r2SCAN+rVV10 with HSE06 band edges gives Hf vacancy in HfS2 [P63/mmc] a zero phonon line (hole capture at charge -2) of 1.14 eV, a relaxation energy (hole capture at charge -2) of 0.44 eV, a mean phonon energy (hole capture at charge -2) of 22 meV, a lower bound on the Huang Rhys factor (hole capture at charge -2) of 20.4, a classical barrier to nonradiative capture (hole capture at charge -2) of 0.28 eV and an emission peak if radiative (hole capture at charge -2) of 0.70 eV.

DFT-r2SCAN predicts that lithium decahydrodecaborate [P6_422] has a formation energy of -0.29 eV per atom.

DFT-r2SCAN predicts that CuGa5S8 [C2] (remark: signs depend on the cell's orientation) has a Pockels coefficient (r41) of -0.56 pm/V and a Pockels coefficient (r52) of -0.47 pm/V.

DFT-r2SCAN predicts that Sc2SiAs [Cmcm] has a wavelength (dip in reflectance) of 660 nm and a reflectance (dip in reflectance) of 39 %.

DFT-r2SCAN gives dimanganese phosphide [P4/nmm] an absorption of a small sphere in water (400 to 700 nm) of 14 μm²/μm³ and an absorption of a small sphere in water (700 to 1350 nm) of 3.9 μm²/μm³.

DFT-r2SCAN gives a CuGePS(010) slab [Pca2_1] a surface energy of 0.35 J/m².

r2SCAN with HSE06 band edges gives a vacant Na site in NaCuZrS3 [Cmcm] (at the chemical potential limit most favorable to the defect) a formation energy with Fermi level at valence band top (charge 0) of 0.75 eV and a formation energy with Fermi level at valence band top (charge -1) of 0.76 eV.

DFT-r2SCAN predicts that Ta2V3Ge [R-3m] has a quadrupole coupling size (V) of 3.22 MHz, a highest NQR line (V) of 0.682 MHz, a field gradient Vzz (Ge) of -10.5 ×10²¹ V/m², a field gradient's asymmetry (Ge) of 0.00, a quadrupole coupling size (Ge) of 49.9 MHz and a highest NQR line (Ge) of 8.31 MHz.

DFT-r2SCAN predicts that La7CoPt4 [Cm] has a field gradient Vzz (Co) of -0.92 ×10²¹ V/m², a field gradient's asymmetry (Co) of 0.02, a quadrupole coupling size (Co) of 9.39 MHz and a highest NQR line (Co) of 2.01 MHz.

DFT-r2SCAN predicts that ScIrZn2 [Pmmn] has an absorption of a small sphere in water (400 to 700 nm) of 10 μm²/μm³ and an absorption of a small sphere in water (700 to 1350 nm) of 8.2 μm²/μm³.

DFT-HSE06 gives AcBiV2O8 [I-4m2] a calculated band gap of 4.57 eV.

DFT-r2SCAN predicts that BaAu11Ga [C2/m] has a permittivity at 633 nm (ε1) of -12 and a permittivity at 633 nm (ε2) of 13.

r2SCAN with HSE06 band edges predicts that a crystalline Ir3Zr gate on a-ZrO2, with 4.5 interfacial O atoms per nm² (remark: a learned potential made the glass; doubtful) has a hole barrier of 3.255 eV.

DFT-HSE06 gives Pb2SnSSe2 [Imm2] a calculated smallest direct gap of 0.337 eV.

DFT-r2SCAN gives Nb8CuNi3Ga12 [R-3m] a formation energy of -0.45 eV per atom.

a Pourbaix diagram (r2SCAN, with tabulated energies of ions and oxides) predicts that Zr2NiP [P2_1/m] (pH: 7) has a driving force to decompose in water at pH 7 and 1.23 V of 7.14 eV per atom, a share of its atoms other than O and H that dissolve or leave as gas at pH 7 and 1.23 V of 8 % and a volume of the solids with oxygen that it turns into at pH 7 and 1.23 V, over its own of 2.5.

DFT-r2SCAN gives SrBiO3 [R-3] a calculated band gap of 0.86 eV.

r2SCAN + SOC predicts that Li4Pt3Si [R32] (remark: The undoped crystal's own electrons and holes change the coefficient by 10 μV/K or more up to 10²¹ per cm³ at 300 K, up to 10²¹ at 600 K and up to 10²¹ at 900 K, and the second set's often at heavier doping and lower temperature too. Those values hang on the overlap, and on giving electrons and holes the same relaxation time. HSE06 gives these bands no gap) has a undoped Seebeck coefficient (300 K) of 0 μV/K, a undoped Seebeck coefficient (600 K) of 2 μV/K and a undoped Seebeck coefficient (900 K) of 2 μV/K.

r2SCAN+rVV10 predicts that a (110) slab of Cu3O2(AsF6) [C2/m] (top layer O, then 2 Cu) has a work function of 5.87 eV.

DFT-r2SCAN gives BaBiCuF7 [P2/c] a volume of 14.5 Å³ per atom.

HSE06+D3 gives rhombohedral Bi2Se3 [R-3m] a calculated least direct gap of 0.58 eV. Experiment gives Bi2Se3 (R-3m) a band gap of 0.28 eV (tetradymite type).

HSE06 + SOC predicts that electrons in Sr3Al2WO9 [P-3m1] has a Seebeck coefficient at 300 K (doping 1e+18 per cm³) of -535 μV/K, a Seebeck coefficient at 300 K (doping 1e+19 per cm³) of -340 μV/K, a Seebeck coefficient at 300 K (doping 1e+20 per cm³) of -177 μV/K and a Seebeck coefficient at 300 K (doping 1e+21 per cm³) of -119 μV/K.

DFT-r2SCAN predicts that the (102) surface of Pd2Ag [I4/mmm] has a surface energy of 1.43 J/m².

DFT-HSE06 gives In4Al2AsP5 [P3m1] a calculated band gap of 1.52 eV.

DFT-HSE06 predicts that C11H12OS2 [P-1] has a calculated band gap of 3.12 eV.

r2SCAN+rVV10 shifted to the HSE06 gap gives C13H15N3O2 [P-1] an onset of direct absorption at 1 per μm of 3.39 eV, a calculated onset above band gap of 0.04 eV, an onset of direct absorption at 10 per μm of 3.64 eV, a direct absorption at 589 nm of 0.00 per μm and an efficiency of an ideal solar cell 0.5 μm thick by direct absorption of 1.7 %.

r2SCAN+U predicts that V2OF4 [C2/c] has a mean spins with what they induce (V) of 2 μB.

r2SCAN+rVV10 predicts that Mg2CoSe3 [R-3m] has a volume of 19.3 Å³ per atom.

DFT-r2SCAN predicts that the (0001) surface of CaMg2As2 [P-3m1] (ending in Mg over As) has a tensile surface stress averaged over directions of 0.7 N/m.

DFT-r2SCAN predicts that Ta5Ni4P4 [I4/m] has a nearest neighbours (Ni–P) of 2.19 Å and a nearest neighbours (Ta–P) of 2.57 Å.

r2SCAN+U gives CrVO3 [R3c] an energy above hull of 8 meV/atom and a density of 5.05 g/cm³.

DFT-r2SCAN predicts that barium zinc tungstate [Fm-3m] (temperature: 300) has a lattice thermal conductivity in its best direction at 300 K by the Boltzmann equation in r2SCAN of 4.70 W/(m K), a mean lattice thermal conductivity with one isotope of each element at 300 K by the Boltzmann equation in r2SCAN of 4.73 W/(m K), a share of the heat-carrying phonons' scattering that is by four-phonon collisions at 300 K by the Boltzmann equation in r2SCAN of 11.1 %, a free path beyond which half of the heat is carried at 300 K by the Boltzmann equation in r2SCAN of 11.2 nm, a lattice thermal conductivity along a at 300 K by the Boltzmann equation in r2SCAN of 4.70 W/(m K) and a lattice thermal conductivity along b at 300 K by the Boltzmann equation in r2SCAN of 4.70 W/(m K).